First-principles data

crystal  space group  case  functional  result  measured
MgPdC  C2/m  -  DFT-r2SCAN  formation energy -0.4 eV per atom  -
Ti<sub>2</sub>CrB<sub>6</sub>  P6/mmm  -  DFT-r2SCAN  CIELAB lightness 77; CIELAB a* (+ red, − green) -1; yellowness (b*) 2; chroma (C*<sub>ab</sub>) 3  -
Sm<sub>9</sub>Ga<sub>4</sub>  I4/m  (001) surface plane, Sm<sub>9</sub>Ga<sub>4</sub>-terminated, with Sm<sub>9</sub>Ga<sub>4</sub> beneath  DFT-r2SCAN  electron work function 3.3 eV  -
Sr2V0.25Ti0.75O4  I4/mmm  random alloy  r2SCAN+U  mixing enthalpy -1.6 meV per atom; enthalpic interaction parameter -0.060 eV per shared site; total spin moment per atom 0.00 μB per atom; density ρ 5.04 g/cc; excess volume over the linear Vegard interpolation between end members 0.0 %  -
Ag<sub>2</sub>ZnGa  P4/mmm  -  DFT-r2SCAN  DOS at E<sub>F</sub> 0.23 per eV per atom  -
NaVIO6  P312  -  DFT-r2SCAN  ⟨q<sub>Bader</sub>⟩(Na) 0.91 e; ⟨q<sub>Bader</sub>⟩(V) 2.21 e; ⟨q<sub>Bader</sub>⟩(I) 3.55 e; ⟨q<sub>Bader</sub>⟩(O) -1.11 e  -
C<sub>26</sub>H<sub>16</sub>N<sub>2</sub>S<sub>2</sub>  P-1  -  r2SCAN+rVV10  unsigned quadrupole coupling constant (QCC) of S 28.6 MHz; highest S NQR frequency 15.4 MHz  -
Cs3Sb2Br9  P-3m1  -  LAK  V/N 38 Å^3/atom  volume 37.80 Å³/atom (diffraction)